Simulation summary

Q: What does DFT (r2SCAN) give for IrP in P21/c (no spin)?
A: The theoretical energy gap is 0.00 eV.

Task: estimate the DFT (PBE) result for TiAl3-type TaGa3 ((001)-plane biaxial strain: +1.2%).
Answer: theoretical energy gap 0.00 eV

Q: What does GW (G0W0@r2SCAN) give for Sr2AsI in R-3m?
A: The theoretical energy gap is 2.79 eV.

Q: What does G0W0 with spin-orbit coupling give for K2SnH6 in Fm-3m?
A: The theoretical energy gap is 3.50 eV.

Q: What does hybrid DFT (HSE06) give for PbHf2O5 in Amm2?
A: The theoretical energy gap is 3.65 eV.

Q: What does DFT (r2SCAN) give for RbAg2NbS4 in C2?
A: The theoretical energy gap is 1.52 eV.

Q: What does hybrid DFT (HSE06) give for La2SeCl2F2 in R-3m?
A: The theoretical energy gap is 3.67 eV.

Q: What does r2SCAN+rVV10 give for PbB2O3F2 in P3?
A: The theoretical energy gap is 5.90 eV.

Task: estimate the hybrid DFT (HSE06) result for KBa2NPo in Pmc21.
Answer: theoretical energy gap 0.91 eV

Q: What does DFT (r2SCAN) give for a sheet of MoW2S3Se3?
A: The theoretical energy gap is 1.80 eV.

Task: estimate the DFT (r2SCAN) result for Mg3InGaO6 in R3m.
Answer: theoretical energy gap 2.84 eV

Task: estimate the HSE06@PBE result for zinc-blende AlAs in F-43m (-2.4% biaxial strain in the (110) plane, other dimensions held).
Answer: theoretical energy gap 1.84 eV
In experiments on unstrained AlAs (F-43m), the band gap is 2.17 eV (300 K).

Q: What does hybrid DFT (HSE06) give for BaSiN2 in Cmce?
A: The theoretical energy gap is 4.14 eV.
Measurements on BaSiN2 (Cmce) find an optical gap of 4.1 eV (roughly, at an unstated temperature).

Task: estimate the hybrid DFT (HSE06) result for Pb2HfTiO6 in R3m.
Answer: theoretical energy gap 3.91 eV

Q: What does DFT (PBE) give for Y3CuC4 in Immm?
A: The theoretical energy gap is 0.00 eV.

Q: What does hybrid DFT (HSE06) give for TlBO2 in R32?
A: The theoretical energy gap is 1.62 eV.

Q: What does DFT (PBEsol) give for CdMg2N2 in P-3m1?
A: The theoretical energy gap is 0.46 eV.

Q: What does DFT-LDA give for GeSi3 in R3m?
A: The theoretical energy gap is 0.40 eV.

Q: What does r2SCAN+rVV10 give for CsAuBiAs in Cmc21?
A: The theoretical energy gap is 0.23 eV.

Task: estimate the hybrid DFT (HSE06) result for MgCdPtO4 in Imma.
Answer: theoretical energy gap 2.67 eV

Q: What does hybrid DFT (HSE06) give for Cu2InAlS4 in I-4?
A: The theoretical energy gap is 2.10 eV.

Task: estimate the LAK result for ScPbSe2 in P4/mmm.
Answer: theoretical energy gap 0.00 eV

Q: What does DFT (r2SCAN) give for Ba5PdTl2 in Fmmm?
A: The theoretical energy gap is 0.00 eV.

Task: estimate the hybrid DFT (HSE06) result for BaCa2Bi2 in Pnma.
Answer: theoretical energy gap 0.28 eV